MgZr5N6 [C2/m] by r2SCAN+rVV10 → density 6.66 g/cm³, energy above competing phases 17 meV/atom, cohesive energy 6.96 eV/atom, states at Fermi level 0.26 per eV per atom
(210) MnO6Sn2 surface [P4_2/mnm] by r²SCAN (remark: may be polar) → surface energy 1.48 J/m²
Al4IrLaRh2 [R-3m] by r²SCAN → absorption of a small sphere in water (400 to 700 nm) 19 μm²/μm³, absorption of a small sphere in water (700 to 1350 nm) 7.1 μm²/μm³
AlNi2SbTi2 [I-42d] by r²SCAN → vibrational free energy (50 K) 42 meV/atom, vibrational free energy (100 K) 40 meV/atom, vibrational free energy (200 K) 28 meV/atom, vibrational free energy (298 K) 6 meV/atom, vibrational free energy (600 K) -104 meV/atom, vibrational free energy (1000 K) -307 meV/atom
CsCuScTe3 [P2_1/m] by r2SCAN+rVV10 → field gradient Vzz (Cs) -7.02 ×10²¹ V/m², field gradient's asymmetry (Cs) 0.78, quadrupole coupling size (Cs) 0.582 MHz, highest NQR line (Cs) 0.117 MHz, field gradient Vzz (Cu) -2.85 ×10²¹ V/m², field gradient's asymmetry (Cu) 0.72
AlCrFeTi [F-43m] by r²SCAN → nearest neighbours (Cr–Al) 2.58 Å, nearest neighbours (Ti–Cr) 2.58 Å, nearest neighbours (Ti–Fe) 2.58 Å
C2HfN2TaTi2 [C2/m] by HSE12s → computed band gap 0.00 eV
Cu4Hg [I4/m] by HISS → density of states within about 0.2 eV of the Fermi level 0.213 states/eV per atom
PtTa2 [I4/mcm] by MS-PBEl → density of states within about 0.2 eV of the Fermi level 0.654 states/eV per atom
Br3Cl3Ti2 [Amm2] by rev-vdW-DF2 → lattice constant a 5.801 Å, lattice constant b 11.09 Å, lattice constant c 6.444 Å, density 3.538 g/cm³, mean distance to the nearest neighbour 2.462 Å
Cu(O2)F3 [P2/m] by r2SCAN+rVV10 → elastic constant (C44) 10.8 GPa, elastic constant (C55) 7.8 GPa, elastic constant (C66) 24.6 GPa, elastic constant (C15) -1.0 GPa, elastic constant (C25) -1.3 GPa, elastic constant (C35) 0.5 GPa
Se6Sn2Te [P-31m], lattice fixed to that of Sn2TeS6 by r2SCAN+D3(BJ) → elastic constant C33 73.54 GPa, elastic constant C44 19.78 GPa, Poisson's ratio (Hill average) 0.316
(21-30) NiAs-type TeV surface [P6_3/mmc] by r2SCAN+rVV10 → surface energy 1.31 J/m²
CeH2CP2O6 [C2/m], at 600 kelvin by r2SCAN+U → lattice thermal conductivity 2.5 W/(m K), isotopically pure lattice thermal conductivity 2.5 W/(m K), lattice thermal conductivity in 100 nm grains 2.1 W/(m K), lattice thermal diffusivity 0.89 mm²/s, isochoric heat capacity 2.77 MJ/(m³ K)
CuMnSe2 [P-4m2] by r²SCAN → mean Bader charge (Cu) 0.50 e, mean Bader charge (Mn) 1.13 e, mean Bader charge (Se) -0.81 e
LiO3 [Imm2] by SCAN+rVV10 → volume 9.0 Å³ per atom [lab value: volume 9.78 Å³/atom (diffraction)]